{"formula": "cubic pyrochlore Tb2Ge2O7", "case": "O-site F", "xc": "the study of a defect in HSE06 (with r2SCAN's lattice and size correction)", "remark": "4f levels left out", "HSE06 donor ionization energy [eV]": 0.12, "acceptor transition level of the defect above the valence band maximum (HSE06) [eV]": 4.93, "HSE06 depth of the defect's deepest level from the nearer band edge [eV]": 0.12}
{"formula": "hexagonal LaCu2(0001)/orthorhombic BaNb2O6(001) junction", "xc": "r2SCAN+rVV10", "remark": "this method failed a lab check: work of separation", "work of separation per unit area [J m-2]": 2.53}
{"formula": "WMg3N4", "sg": "#31", "xc": "r2SCAN", "NLO coefficient d_powder [pm/V]": 3.23, "largest second-harmonic generation d coefficient for all-parallel polarisations [pm/V]": 3.85, "Miller's ratio [pm/V]": 0.071}
{"formula": "honeycomb layered Co2Na3SbO6", "xc": "r2SCAN+U", "unsigned on-site spin magnetic moment (Co, w/ SOC) [μB]": 2.62, "total ms (with SOC) [μB per formula unit]": 5.99}
{"formula": "Rh5Mn4C", "sg": "#84", "xc": "r2SCAN", "ΔEf [eV per atom]": -0.21}
{"formula": "(10-10) Sn3PdLa3Ge2 surface", "sg": "#189", "case": "6.6 Å thick film", "xc": "HSE06", "computed VBM–CBM gap [eV]": 0.00}
{"formula": "ZrRb2Cl8", "sg": "#12", "xc": "r2SCAN+rVV10", "average electron effective mass [mₑ]": 2.00}
{"formula": "WNb2MnLi4O12", "sg": "#1", "xc": "HSE06", "computed VBM–CBM gap [eV]": 3.21}
{"formula": "Rh2Fe4YLa2Si6", "sg": "#139", "xc": "r2SCAN", "decomposition energy (negative if stable) [meV per atom]": 32, "DOS(EF) [per eV per atom]": 0.39}
{"formula": "BeSiSb2", "sg": "I-42d", "xc": "HSE06", "computed VBM–CBM gap [eV]": 0.92}
{"formula": "CaTlKBr6", "sg": "#163", "xc": "r2SCAN+rVV10", "occupation n_3p per K atom": 6.0, "occupied K 3p band center relative to the valence band maximum [eV]": -11.58, "occupation n_6s per Tl atom": 1.1, "occupied Tl 6s band center relative to the valence band maximum [eV]": -5.23, "occupation n_6p per Tl atom": 1.4, "occupation n_4p per Br atom": 5.5}
{"formula": "amorphous O-Hf-Si-N (18.2 at.% Hf, 18.2 at.% Si and 18.2 at.% N, balance O)", "case": "Si-site Pt, site-averaged", "xc": "HSE06", "remark": "this method missed its lab check in oxides; a learned potential made the glass", "vertical transition level (-1 → -2) relative to the valence band maximum [eV]": 3.16, "E_CBM − ε_vert(-1→-2) [eV]": 1.23, "vertical transition level (-2 → -1) relative to the valence band maximum [eV]": 1.22, "E_CBM − ε_vert(-2→-1) [eV]": 3.17, "vertical transition level (-3 → -2) relative to the valence band maximum [eV]": 1.64, "E_CBM − ε_vert(-3→-2) [eV]": 2.75}
{"formula": "GaY3S6", "sg": "#36", "case": "Ga-site Sn, 1/4 substitution", "xc": "r2SCAN+D3(BJ)-ATM", "ΔE_sub [eV]": 1.93}
{"formula": "RbB5O6(OH)4·2H2O", "sg": "Aea2", "xc": "r2SCAN+rVV10", "occupation n_4p per Rb atom": 6.0, "occupied Rb 4p band center relative to the valence band maximum [eV]": -7.37, "occupation n_1s per H atom": 0.4, "occupied H 1s band center relative to the valence band maximum [eV]": -6.02, "occupation n_2p per B atom": 1.1, "occupied B 2p band center relative to the valence band maximum [eV]": -4.45}
{"formula": "Sr2SCl2", "sg": "#164", "xc": "r2SCAN+D3(BJ)", "remark": "doubtful: it relaxed to a cell whose proportions differ from the given one's by over 8%", "average electron effective mass [mₑ]": 0.58}
{"formula": "VCdInBr6", "sg": "#149", "xc": "PBEsol", "lowest zone-centre optic mode frequency (negative when imaginary) [cm⁻¹]": 24.44}
{"formula": "amorphous Al0.75Mg0.19Si0.06O1.435", "xc": "r2SCAN", "remark": "a learned potential made the glass", "per-atom formation energy [eV per atom]": -3.066}
{"formula": "Co8YLaB2", "sg": "#191", "xc": "r2SCAN", "total magnetic moment per atom [μ_B/atom]": 0.71}
{"formula": "Ba2ZnBiP", "sg": "P21/m", "xc": "r2SCAN+rVV10", "valence-band separation Ev1 − Ev2 [eV]": 0.49}
{"formula": "(110) PdBaS2 surface", "sg": "#63", "case": "5.7 Å thick film", "xc": "LDA", "computed VBM–CBM gap [eV]": 0.58}
{"formula": "Mo3VTi4C4", "sg": "#160", "xc": "vdW-DF-cx", "remark": "doubtful: it includes the strain energy of another functional's geometry", "ΔEf [eV per atom]": -0.46}
{"formula": "amorphous silicon boron oxynitride (B/(Si+B) = 0.11, N/(N+O) = 0.45)", "xc": "r2SCAN+rVV10", "remark": "a learned potential made the glass", "density [g/cm3]": 2.646, "Young's modulus of elasticity [GPa]": 147, "mean coordination of the cations": 3.91, "average distance between bonded atoms [Å]": 1.665, "energy of formation ΔEf [eV per atom]": -1.96}
{"formula": "ZrMg6O8", "sg": "#225", "case": "O interstitial", "xc": "HSE06", "remark": "further charges may be stable; The perfect crystal gains by a distortion that a defect or a carrier set off in another calculation, so it is probably unstable at 0 K, and these numbers are for the undistorted form", "acceptor level (0/−1) above Ev [eV]": 2.29, "acceptor level (0/−1) below Ec [eV]": 3.92, "double acceptor level (−1/−2) above Ev [eV]": 3.64, "double acceptor level (−1/−2) below Ec [eV]": 2.57}
{"formula": "KCrCl2F", "sg": "P4/mmm", "xc": "r2SCAN+U", "imaginary dielectric function ε2 (interband only) at 0.5 eV": 0.00, "imaginary dielectric function ε2 (interband only) at 0.75 eV": 0.00, "imaginary dielectric function ε2 (interband only) at 1 eV": 0.00, "imaginary dielectric function ε2 (interband only) at 1.25 eV": 0.05, "imaginary dielectric function ε2 (interband only) at 1.5 eV": 0.49, "imaginary dielectric function ε2 (interband only) at 2 eV": 1.8}
{"formula": "SnZnSr2O5", "sg": "#36", "xc": "r2SCAN", "electron Fröhlich parameter αe": 1.83, "binding energy of the electron polaron [meV]": 98, "electron-polaron mass m_pol [mₑ]": 0.47, "hole Fröhlich parameter αh": 6.30, "effective longitudinal optical phonon frequency [meV]": 53}
{"formula": "LaPd2Sn2", "sg": "P4/nmm", "xc": "r2SCAN", "spectral reflectance R(λ) at 450 nm [%]": 31, "spectral reflectance R(λ) at 550 nm [%]": 53, "spectral reflectance R(λ) at 633 nm [%]": 57, "spectral reflectance R(λ) at 650 nm [%]": 57}
{"formula": "RhGeO4", "sg": "Cmmm", "xc": "r2SCAN", "solar absorptance at zero transmittance [%]": 76, "light transmittance τv of a 10 nm layer [%]": 75, "average interband ε₂ between 800 and 2500 nm": 8.1}
{"formula": "wurtzite CdS", "sg": "#186", "xc": "PBE+D3", "incompressibility [GPa]": 59, "lab value": "bulk modulus = 60.7 GPa"}
{"formula": "IrYLaGe2", "sg": "#12", "xc": "r2SCAN", "occupation n_5d per Ir atom": 8.1, "occupied Ir 5d band centre relative to EF [eV]": -2.59, "occupation n_4s per Ge atom": 1.4, "occupied Ge 4s band centre relative to EF [eV]": -8.73, "occupation n_4p per Ge atom": 3.0, "occupied Ge 4p band centre relative to EF [eV]": -2.71}
{"formula": "monoclinic MgMoO4(110) covered by cubic MgAu(100)", "xc": "r2SCAN+rVV10 with HSE06 band edges", "remark": "this method failed a lab check: a barrier's change between two metals on one substrate", "φBn [eV]": 0.523, "φBp [eV]": 4.59}
{"formula": "P42/ncm AuI(001) on P4/nmm SrHBr(001)", "xc": "r2SCAN+rVV10 with HSE06 band edges", "valence band offset Ev(film) − Ev(substrate) [eV]": 1.25, "conduction band offset Ec(film) − Ec(substrate) [eV]": -1.42}
{"formula": "Au2AsPSe8", "sg": "#1", "xc": "LDA", "atomic volume [Å^3/atom]": 26.4}